Calculated properties

[HSE06] orthorhombic AlB2N3 [Imm2], -1% biaxial strain in the (010) plane: calculated band gap Eg = 4.47 eV
[HSE06] monoclinic K2Ag2ThS4 [C2/m]: calculated band gap Eg = 2.34 eV
[HSE06] rhombohedral Rb3Y3PuS8 [R-3m]: calculated band gap Eg = 2.01 eV
[B3LYP] r-BN [R3m], at 4.5 GPa: calculated band gap Eg = 5.62 eV; vs observed: BN (3-layer polytype, R3m) at ambient pressure: optical gap = 5.95 eV (8 K, micro-photoluminescence)
[HSE06] trigonal Ra3CdTa2O9 [P-3m1]: calculated band gap Eg = 5.16 eV
[HSE06] RhCu5 [Cmmm], +1.8% shear strain between [100] and [001]: calculated band gap Eg = 0.00 eV
[evGW@r2SCAN] Pb2LaNbO6 [C2/m] (remark: doubtful: the k-mesh, or the interpolation on it, may be too coarse): calculated band gap Eg = 2.82 eV
[HISS] (001)-oriented tetragonal WIr8 surface [I4/mmm], 3.8 Å film: calculated band gap Eg = 0.00 eV
[PBEsol+SOC] tetragonal Ta2Co3Al [P4/mmm]: calculated band gap Eg = 0.00 eV
[HISS] Ni2SnSb, film, in (010) orientation,, about 10 Å thick (on the ordered crystal's own axes): calculated band gap Eg = 0.00 eV
[HSE06] hexagonal ZnSe (zinc selenide) [P6_3mc]: calculated band gap Eg = 2.49 eV; vs observed: ZnSe (zincblende, F-43m): band gap = 2.7 eV (298 K)
[HSE06] Ba3La2(CO3)5F2 [C2/m]: calculated band gap Eg = 6.39 eV
[r2SCAN] trigonal Na2Nb2Se3S [P3m1]: calculated band gap Eg = 0.71 eV
[r2SCAN] RhPdGe2 [P21/m]: calculated band gap Eg = 0.00 eV
[r2SCAN+rVV10] orthorhombic BaMgS2 [Pnma]: calculated band gap Eg = 2.73 eV
[HSE06] RbNH2SO3 [Pbca]: calculated band gap Eg = 7.19 eV